Q: What does SCAN+rVV10 give for the point defect Be_Ga (site 3 of 4) in In₄Ga₄P₃As₅ [No. 156] (substituted fraction x = 1/12) (remark: doubtful: it includes the strain energy of another functional's geometry)?
A: The energy of substitution is 0.54 eV.

Q: What does HSE06 give for C₁₄H₂₈N₂O₁₂Zn [No. 2]?
A: The calculated band gap is 4.20 eV.

Task: estimate the r2SCAN result for KC₈ [No. 70].
Answer: ħω_p,a 5.0 eV, Drude plasma frequency along b 5.1 eV and plasma frequency ωp along c 0.94 eV
In the lab, it shows a plasma energy of 4.6 eV (in the basal plane, reflectivity) and a plasma energy of 2 eV (single crystal, along c, approximate, effective Drude value, E parallel to c, polarized optical reflectance).

Q: What does r2SCAN give for Ca2WH6 [R-3m]?
A: The calculated density is 4.36 g/cm3, the energy above the convex hull of competing phases is 123 meV/atom and the cohesive energy per atom is 3.23 eV/atom.

Task: estimate the HSE06 result for the (001) surface of NbIr [Pmma] (4.8 Å film).
Answer: DOS near EF (about ±0.4 eV) 0.541 states/eV per atom

Task: estimate the PBE0 result for the Ge_Al-Ge_Al complex in AlN.
Answer: Eb for Ge_Al⁺¹ + Ge_Al⁺¹ ⇌ (Ge_Al–Ge_Al)⁺² (positive = bound) -0.57 eV and Eb for Ge_Al⁻¹ + Ge_Al⁺¹ ⇌ (Ge_Al–Ge_Al)⁰ (positive = bound) 0.71 eV

Task: estimate the r2SCAN result for Mg₅PtAg₄ [No. 123].
Answer: cell volume per atom 17.5 Å^3/atom

Task: estimate the AM05 result for Ba₂AlO₃Cl [No. 129].
Answer: calculated smallest direct gap 3.662 eV

Task: estimate the r2SCAN result for Au₂AsBi [No. 122].
Answer: heat of formation 0.12 eV/atom

Task: estimate the r²SCAN+U shifted to the HSE06 gap result for CrTi(PO₄)₂ [No. 1].
Answer: refractive index n for 589 nm light polarised nearly normal to the b–c plane 1.75, index of refraction at 19° to the b-axis for a wavelength of 589 nm 1.79 and RI at 589 nm (13° from the c axis) 1.83

Task: estimate the r2SCAN result for KRaBiO₄ [No. 107].
Answer: bismuth electric field gradient (Vzz) -44.9 ×10²¹ V/m², (Vxx − Vyy)/Vzz at the Bi site 0.00, Bi quadrupolar coupling constant CQ (absolute value) 458 MHz and highest ν_NQR(Bi) 76.3 MHz

Task: estimate the r2SCAN result for ordered Hf₀.₂₅Zr₀.₇₅C [No. 221].
Answer: dν/dP of the highest-wavenumber mode 2.9 cm-1/GPa, Grüneisen constant of the highest-frequency vibration 1.21, minimum phonon Gruneisen parameter with a low-frequency cutoff of 50 cm-1 1.21 and bulk modulus (K) 234 GPa

Q: What does r²SCAN+rVV10 give for non-crystalline B₀.₆N₀.₄ (2.518 g/cm3) (remark: a learned potential made the glass)?
A: The Cahill minimum lattice thermal conductivity at 300 K is 1.8 W/m·K, the high-temperature limit of the Cahill-Pohl minimum thermal conductivity is 3.6 W/m·K, the longitudinal sound speed cL is 12.0 km/s and the transverse elastic wave velocity is 6.97 km/s.

Task: estimate the r²SCAN+rVV10 shifted to the HSE06 gap result for LiTl(IO₃)₄ [No. 2].
Answer: refractive index in the long-wavelength limit 2.06, high-frequency dielectric constant 4.23, RI at 589 nm 2.12, zero-frequency electronic birefringence Δn(0) 0.186, double refraction for 589 nm light 0.207 and Abbe value 21

Q: What does r²SCAN with HSE06 band edges give for the point defect La_Ba in Na₂Ba₂UO₂S₄ [No. 2] (remark: further charges may be stable)?
A: The zero-phonon transition energy for hole capture by the q = 0 defect is 1.77 eV, the Franck–Condon relaxation energy on hole trapping by the 0 charge state is 0.48 eV, the avg. phonon energy (h⁺ capture at q = 0) is 48 meV, the lower-bound estimate of the Huang–Rhys parameter S for hole trapping in charge state 0 is 9.9, the classical energy barrier for hole capture by multiphonon emission at charge 0 is 0.87 eV and the peak photon energy emitted if hole capture by the 0 charge state is radiative is 1.29 eV.

Task: estimate the HSEsol result for spinel CdCr₂S₄.
Answer: spin contribution to the Cr magnetic moment 2.84 μB
Measurements on it find an ordered moment of 3 μB (normal cubic spinel, single crystal, for Cr, 2 K, SQUID magnetometry).

Q: What does r2SCAN give for YF₃ [No. 221]?
A: The bulk/shear modulus ratio is 2.59, the P-wave velocity VP is 6.33 km/s, the transverse speed of sound is 3.20 km/s, the Debye velocity is 3.58 km/s, the characteristic Debye temperature Θ is 389 K and the glass limit of κ_lat is 0.94 W/m·K.

Task: estimate the r2SCAN result for Ca₃InN₃ [No. 63].
Answer: F_vib(50 K) 52 meV/atom, F_vib(100 K) 50 meV/atom, F_vib(200 K) 39 meV/atom, F_vib(298 K) 19 meV/atom, F_vib(600 K) -82 meV/atom and F_vib(1000 K) -272 meV/atom

Q: What does HSE06 give for Li₂Al₂SeTe₃ [No. 5]?
A: The average distance from Li to its 4 nearest neighbors is 2.720 Å.

Q: What does r2SCAN give for Ag₄Zn₇Ga [No. 164]?
A: The bare plasma frequency ωpl is 7.70 eV, the rms electron group velocity at EF is 11.4 ×10⁵ m/s, the λ × ρ0 is 10.2 ×10⁻¹⁶ Ω m², the lowest plasma frequency ωp is 7.53 eV, the maximum plasma frequency is 7.78 eV and the resistivity scaling figure of merit ρλ for the best axis is 9.48 ×10⁻¹⁶ Ω m².

Task: estimate the HSE06 result for Li₂LaNi [No. 63] (at the lattice parameters of Mg₂LaNi).
Answer: DOS near EF (about ±0.2 eV) 0.598 states/eV per atom

Task: estimate the TPSS result for Sc4P3Se [Pm-3m].
Answer: heat of formation -1.67 eV/atom

Task: estimate the PBEsol result for Ta₄Au [No. 69] ((001)-plane biaxial strain: +1.6%, cell clamped out of plane).
Answer: DOS near EF (about ±0.2 eV) 0.977 states/eV per atom, elastic strain energy 10.76 meV/atom and half-trace of the in-plane stress tensor (compression negative) 6.240 GPa

Q: What does r2SCAN give for Ti₁₂SnSb₃ [No. 47]?
A: The bulk modulus is 119 GPa.